First-principles data

crystal, symmetry, system, measured, method, remark, result
Ba8Ru3N8, #12, -, -, r2SCAN meta-GGA, -, Ba 5d projected DOS at the Fermi level (states/eV per Ba atom) 0.53; Ru 4d projected DOS at the Fermi level (states/eV per Ru atom) 0.60; N 2p projected DOS at the Fermi level (states/eV per N atom) 0.18
LiBaF3, #221, "neutral vacancy on the Li sublattice, lithium chemical potential at its upper limit", -, r2SCAN meta-GGA, -, formation energy without structural relaxation 7.62 eV; change in net magnetisation 1 μ_B
Ca5Pt2Ge, I4/mcm, -, -, r2SCAN meta-GGA, "metallic, and in good metals electrons carry most of the heat", "B/G 2.14; v_l 3.75 km s⁻¹; transverse sound velocity 2.01 km s⁻¹; Debye velocity 2.25 km s⁻¹; Debye temperature T_D 226 K; κ_ph,min 0.49 W m⁻¹ K⁻¹"
SnTe, #186, -, SnTe (Fm-3m): volume 31.55 Å³/atom (diffraction), r2SCAN+rVV10, -, cell volume per atom 40 A^3/atom
YAl3N4, #156, -, -, r2SCAN meta-GGA, -, calculated density 3.99 g/cm³; formation energy with respect to competing phases 216 meV per atom; atomization energy per atom 5.75 eV per atom
PuMg2Bi2, P-3m1, -, -, r2SCAN+rVV10, -, cell volume per atom 30 A^3/atom
ZnHg4S4Se, #1, -, -, Stillinger-Weber (force field), -, cell volume per atom 25 A^3/atom
Pb4SSe2Te, P4mm, -, -, GGA-PBEsol, -, E_form -0.5 eV per atom
CaRu4P3, P4/mmm, -, -, r2SCAN meta-GGA, -, Ru 4d orbital occupancy per atom 7.4; E_F-referenced center of mass of the occupied Ru 4d partial DOS -2.60 eV; P 3p orbital occupancy per atom 3.4; E_F-referenced center of mass of the occupied P 3p partial DOS -4.96 eV
AgCuSF6, #1, -, -, r2SCAN+rVV10, -, theoretical E_g 1.1 eV
MgCd2ZnTe4, #82, "substitutional Li impurity at the Zn site, at the defect's most favorable μ limit", -, r2SCAN+rVV10 with HSE06 band edges, -, defect formation energy at mid-gap 0.13 eV
Ca3LaP2N, #71, -, -, r2SCAN meta-GGA, -, energy above the convex hull 60 meV per atom; atomization energy per atom 4.46 eV per atom; calculated density 3.32 g/cm³
GaOsO4, I41md, -, -, r2SCAN meta-GGA, -, imaginary part of the interband dielectric function at 0.5 eV 0.95; imaginary part of the interband dielectric function at 0.75 eV 0.70; imaginary part of the interband dielectric function at 1 eV 1.5; imaginary part of the interband dielectric function at 1.25 eV 4.0; imaginary part of the interband dielectric function at 1.5 eV 6.7; imaginary part of the interband dielectric function at 2 eV 12
RbBiBr4, #15, -, -, r2SCAN+rVV10, -, theoretical E_g 3.6 eV
NaNpVCl6, #163, -, -, HSE06 hybrid DFT, -, theoretical minimum vertical gap between the valence and conduction bands 3.80 eV
CaCoNiGe2, #131, -, -, MACE-MPA-0 (machine-learned potential), -, E_form -0.5 eV per atom
ordered Sn0.5Ge0.5, #216, 2 GPa, -, TM, -, D(E) averaged from about 0.2 eV below to about 0.2 eV above E_F 0.015 states/eV per atom
C11H14ClN3O2S, P-1, -, -, r2SCAN+rVV10, -, C 2p orbital occupancy per atom 2.7; occupied C 2p band center relative to the valence band maximum -5.02 eV; H 1s orbital occupancy per atom 0.6; occupied H 1s band center relative to the valence band maximum -5.69 eV; O 2p orbital occupancy per atom 4.9; occupied O 2p band center relative to the valence band maximum -3.80 eV
moganite (SiO2), C2/c, -1.5% uniaxial strain along [100], "unstrained SiO2 (quartz, P3121): band gap 9.0 eV (approximate)", DFT-LDA, -, theoretical E_g 5.9 eV
NbPt3, #221, -, -, r2SCAN+D3(BJ)-ATM, -, D(E) averaged from about 0.4 eV below to about 0.4 eV above E_F 1.096 states/eV per atom
NaTa3O8, #72, "substitutional W impurity at the Ta site, Wyckoff position 8j (0.24, 0.26, 0)", -, DD-RSH-CAM, -, charge-state transition level (1+/0) referenced to the VBM 3.59 eV; charge-state transition level (1+/0) under the CBM 1.63 eV
AlVMoO4, #74, -, -, r2SCAN+U, -, calculated density 5.23 g/cm³
CsAmSe2, #194, -, -, r2SCAN+rVV10, -, theoretical band gap including spin-orbit coupling 0.00 eV
LiIrCdH6, #216, -, -, r2SCAN meta-GGA, -, cell volume per atom 9 A^3/atom